Formula, Symmetry, Theory, Result, measured
La2Zn3Sn3, Pmmm, r²SCAN, energy above hull 183 meV/atom; cohesive energy 3.17 eV/atom; states at Fermi level 0.44 per eV per atom; unenhanced Sommerfeld coefficient 8.32 mJ/(mol K²); density 7.00 g/cm³; formation energy with spin-orbit coupling -0.414 eV/atom, -
Co5PdSe8, F-43m, r²SCAN, energy above hull 13 meV/atom; cohesive energy 3.76 eV/atom; states at Fermi level 0.39 per eV per atom; unenhanced Sommerfeld coefficient 12.9 mJ/(mol K²); density 6.84 g/cm³, -
NbAs2 (niobium diarsenide), C2/m, r²SCAN, energy above hull 0.0 meV/atom; cohesive energy 4.67 eV/atom; states at Fermi level 0.07 per eV per atom; unenhanced Sommerfeld coefficient 0.48 mJ/(mol K²); density 7.38 g/cm³, "Sommerfeld coefficient = 0.45 mJ/(mol K²) (from the specific heat, on a single crystal), density = 7.41 g/cm³ (monoclinic)"
Ca2Ag2Si, Immm, r²SCAN, energy above hull 71 meV/atom; cohesive energy 3.26 eV/atom; states at Fermi level 0.28 per eV per atom; unenhanced Sommerfeld coefficient 3.25 mJ/(mol K²); density 4.75 g/cm³, -